formula	symmetry	theory	result	experiment
Cs3ScPo3	C2/m	r2SCAN+rVV10	energy above hull 0.0 meV/atom; cohesive energy 3.17 eV/atom; density 4.94 g/cm³; formation energy with spin-orbit coupling -1.109 eV/atom	-
GdBi2O4Br	P4/mmm	r²SCAN	energy above hull 0.0 meV/atom; cohesive energy 4.79 eV/atom; density 8.43 g/cm³; formation energy with spin-orbit coupling -2.023 eV/atom	-
Cs2Sn2Ge2O7	P-3m1	r²SCAN	energy above hull 0.0 meV/atom; cohesive energy 4.54 eV/atom; density 4.97 g/cm³; formation energy with spin-orbit coupling -1.807 eV/atom	-
Ag2TiV2S6	C2/m	r²SCAN	energy above hull 20 meV/atom; cohesive energy 4.39 eV/atom; density 4.07 g/cm³	-
Ag8SiTe6	Pmn2_1	r2SCAN+rVV10	energy above hull 0.0 meV/atom; cohesive energy 3.10 eV/atom; density 7.16 g/cm³; formation energy with spin-orbit coupling -0.077 eV/atom	Ag8SiTe6 (F-43m): formation enthalpy = -229.4 kJ/mol, or -0.1585 eV/atom (table lists minus the enthalpy); Ag8SiTe6 (γ, cubic, F-43m): density = 7.21 g/cm³ (298 K, calculated from lattice parameter, X-ray)
BiSbF8	P2_1/m	r2SCAN+rVV10	energy above hull 0.0 meV/atom; cohesive energy 3.80 eV/atom; density 5.61 g/cm³; formation energy with spin-orbit coupling -2.494 eV/atom	-
(SBr3)(AsF6)	P2_1/c	r2SCAN+rVV10	energy above hull 0.0 meV/atom; cohesive energy 2.96 eV/atom; density 3.65 g/cm³	-
Na2LaAtO6	R-3	r²SCAN	energy above hull 50 meV/atom; density 5.54 g/cm³; formation energy with spin-orbit coupling -1.578 eV/atom	-
Rb4Ce3NpTe8	R-3m	r2SCAN+rVV10	energy above hull 0.0 meV/atom; cohesive energy 4.19 eV/atom; density 5.31 g/cm³; formation energy with spin-orbit coupling -1.586 eV/atom	-
AgXeF9	I4/m	r2SCAN+rVV10	energy above hull 0.0 meV/atom; cohesive energy 1.95 eV/atom; density 4.48 g/cm³; formation energy with spin-orbit coupling -0.938 eV/atom	-
RbK2Ag3P2	R-3m	r2SCAN+rVV10	energy above hull 0.0 meV/atom; cohesive energy 2.81 eV/atom; density 4.35 g/cm³	-
Rb2KWS4	I-4	r2SCAN+rVV10	energy above hull 94 meV/atom; cohesive energy 3.99 eV/atom; density 3.31 g/cm³; formation energy with spin-orbit coupling -1.070 eV/atom	-